{"formula": "MoWS4", "sg": "Pmmn", "case": "ultrathin sheet, 3L", "xc": "PET-OMat-S+D3(BJ) (machine-learned potential)", "cleavage energy [J/m²]": 0.5}
{"formula": "Ti2O3", "sg": "C2/m", "experimental value": "Ti2O3 (R-3c): density 4.5868 g/cm³ (298 K)", "xc": "r²SCAN+U", "density [g/cm³]": 4.26, "energy above competing phases [meV/atom]": 55}
{"formula": "zinc-blende BeTe", "experimental value": "electronic permittivity 6.9, refractive index 2.65 (at 589 nm)", "xc": "DFT (PBEsol)", "mean electronic relative permittivity": 7.540, "mean lattice thermal conductivity at 300 K [W/(m K)]": 85.63, "mean lattice thermal conductivity at 300 K with a single isotope of each element [W/(m K)]": 178.1, "long-wavelength refractive index (mean over directions)": 2.746, "birefringence (extraordinary less ordinary index)": 0.000}
{"formula": "Al3Zr", "sg": "Pm-3m", "case": "using the ZrIr3 cell parameters", "xc": "DFT (r2SCAN)", "remark": "doubtful", "electron-phonon coupling constant λ": 0.312}
{"formula": "SbIF2", "sg": "Amm2", "xc": "rev-vdW-DF2", "density [g/cm³]": 4.58, "energy above competing phases [meV/atom]": 106}
{"formula": "In2NO2Cl5", "sg": "P1", "xc": "rev-vdW-DF2", "formation energy [eV per atom]": -1.0}
{"formula": "B2 AlNi", "xc": "vdW-DF", "density of states within about 0.2 eV of the Fermi level [states/eV per atom]": 0.434, "mean Fermi velocity [10⁵ m/s]": 7.088}
{"formula": "Nb2W3", "sg": "Fmmm", "xc": "DFT (PBE)", "calculated band gap [eV]": 0.0}
{"formula": "ScInAlN3", "sg": "P3m1", "xc": "PET-OMat-S (machine-learned potential)", "remark": "without LO-TO splitting", "highest zone-center phonon frequency [cm⁻¹]": 643}
{"formula": "PtBS", "sg": "P21/c", "xc": "hybrid DFT (HSE06)", "calculated least direct gap [eV]": 1.24}
{"formula": "W2AgErO8", "sg": "C2/m", "xc": "hybrid DFT (HSE06)", "remark": "4f levels left out", "calculated band gap [eV]": 4.6}
{"formula": "ZnCdGe2O6", "sg": "Pbca", "xc": "DFT (r2SCAN)", "volume [Å³ per atom]": 12}